First-principles data

Li(NH3)I [Cmc2_1]; vdW-DF-cx; mean atomic volume 16.3 A^3/atom
hexagonal PdTe, uniaxial strain ε = -2.4% along [0001]; PBEsol; basal-plane ρλ 11.31 10⁻¹⁶ Ω m²; ρ0λ along c 6.820 10⁻¹⁶ Ω m²; elastic strain energy 4.864 meV/atom; uniaxial stress (+ tensile, − compressive) -3.096 GPa
Na2TiBr6 [P-31m]; r2SCAN; mean refractive index change per unit pressure 45.18 10⁻³ per GPa; highest photoelastic stress coefficient 66.62 per TPa; max. AOFM for longitudinal acoustic waves 111.08 10⁻¹⁵ s³/kg; maximum Brillouin figure of merit n⁷p²/(ρv) 1231.7 10⁻⁹ m² s/kg
WC-type TaN, under 3 GPa pressure; MS2; mean density of states in a window of roughly ±0.2 eV centred on EF 0.028 states/eV per atom
TaOI3 [C2/m]; HSE06; theoretical band gap 1.77 eV
LiVPO4 [P4_122]; a learned potential, quasi-harmonic to first order, on a structure that the potential relaxed and DFT didn't; linear thermal expansion coefficient αc at 300 K calculated with a machine learning interatomic potential 11.3 ×10⁻⁶ K⁻¹
NaPO3 [C2/c]; r2SCAN; crystallographic density Dx 2.86 g/cm³; energy relative to the most stable decomposition products 17 meV/atom; crystal binding energy relative to isolated atoms 4.99 eV atom⁻¹ [experiment: NaPO3 (phase not stated): density = 2.476 g/cm³ (soluble form of metaphosphate)]
ZrGeSi4N8 [Pm]; PBE0@PBE; theoretical band gap 4.60 eV
CuIn2Se3I [Cm]; HSE06+D3; mean atomic volume 27.4 A^3/atom
Na3AlF6 [P21/c]; r2SCAN; mean atomic volume 11.5 A^3/atom [experiment: volume = 11.79 Å³/atom (295 K, diffraction)]
AgSeF5 [P4]; HSE06; theoretical Eg (direct) 4.50 eV
wurtzite ZnSe [P6_3mc], under 2 GPa pressure; PBEsol (remark: without LO-TO splitting); highest phonon wavenumber at q = 0 (without LO–TO splitting) 225 cm-1 [experiment: ZnSe (zinc blende, F-43m) at ambient pressure: highest zone-centre phonon = 205 cm⁻¹ (powder, 300 K, Raman scattering)]
CsI [P6_3/mmc]; PBE; enthalpy of formation -1.46 eV atom⁻¹ [experiment: CsI (Pm-3m): formation enthalpy = -337 kJ/mol (298 K)]
LiBO2 [I-42d], (110) surface; r2SCAN; E_vac − E_VBM 6.79 eV
srilankite ZrTi2O6; r²SCAN with independent particles and HSE06's gap; IPA optical dielectric constant 5.25; Abbe number Vd 26.0; polarization anisotropy of the absorption onset 0.07 eV; optical absorption coefficient α at 589 nm 0.00 per μm
L12 TiAl3; r2SCAN; shear modulus G 79 GPa; elastic modulus (E) 193 GPa [experiment: TiAl3 (tI8, I4/mmm): shear modulus = 93 GPa (polycrystal, average of single-crystal constants); TiAl3 (I4/mmm): Young's modulus = 220 GPa (nanoindentation)]
α-As2Te3, free-standing 2D crystal, 2-layer; SevenNet-l3i5+D3(BJ) (machine-learned potential); cleaving energy 0.46 J m⁻²
Ag2GaSe2I [I-4m2]; HSE06; theoretical band gap 0.99 eV
CaNiZn [P63/mmc]; r2SCAN; crystallographic density Dx 4.66 g/cm³; crystal binding energy relative to isolated atoms 2.91 eV atom⁻¹; N(EF) 0.50 per eV per atom
KSbF6 [R-3]; r²SCAN+rVV10 (remark: without LO-TO splitting); highest phonon wavenumber at q = 0 (without LO–TO splitting) 643 cm-1
hcp Hf [P63/mmc], at 4 GPa; r2SCAN; ab-plane electron-phonon resistivity at 300 K 26.62 μΩ·cm; c-axis electron-phonon resistivity at 300 K 24.46 μΩ·cm; electron-phonon mass enhancement parameter λ 0.380; electron mean free path at 300 K 5.785 nm [experiment: Hf (P63/mmc) at ambient pressure: electron–phonon coupling constant = 0.34 (empirical, from tunnelling, Tc and specific heat); Hf (hexagonal, P63/mmc) at ambient pressure: resistivity = 32 μΩ cm (single crystal, in the basal plane, 273 K), resistivity = 32.7 μΩ cm (single crystal, along c, 273 K)]
O3-NaRhO2, biaxially strained by +2% in the (0001) plane; PET-MAD-S 1.6 (machine-learned potential); elastic strain energy 6.691 meV/atom; half-trace of the in-plane stress tensor (compression negative) 4.966 GPa
HgBi2Po2Te2 [R-3m]; optB88-vdW; mean atomic volume 34.5 A^3/atom
wurtzite CdSe [P63mc]; PBEsol; mean atomic volume 28.2 A^3/atom [experiment: volume = 28.05 Å³/atom (diffraction)]